Computed values

| formula | symmetry | system | functional | result | experiment |
|---|---|---|---|---|---|
| (0001) Pr4N2F surface | R-3m | - | RPBE | N adsorption energy (RPBE) -0.83 eV | - |
| cadmium sulfide | P42/mnm | -1.2% uniaxial strain along [110] | DFT (r2SCAN) | lowest optical phonon frequency at Γ (imaginary shown as negative) 15.01 cm-1; mean high-frequency relative permittivity 5.172; polarization-averaged long-wavelength refractive index 2.274 | unstrained CdS (wurtzite, P63mc): electronic permittivity = 5.31, refractive index = 2.506 (at 589 nm, 293 K) |
| barium metaniobate | Pmma | +2.4% biaxial strain in the (001) plane | mTASK | calculated band gap 2.86 eV | unstrained BaNb2O6 (C2221): band gap = 3.84 eV (powder, diffuse reflectance) |
| V2MoCr | F-43m | - | DFT (r2SCAN) | V 3d PDOS per atom integrated over occupied states 3.9; band center ε_3d − E_F of occupied V states -1.48 eV; Mo 4d PDOS per atom integrated over occupied states 5.4; band center ε_4d − E_F of occupied Mo states -2.40 eV; Cr 3d PDOS per atom integrated over occupied states 5.2; band center ε_3d − E_F of occupied Cr states -1.66 eV | - |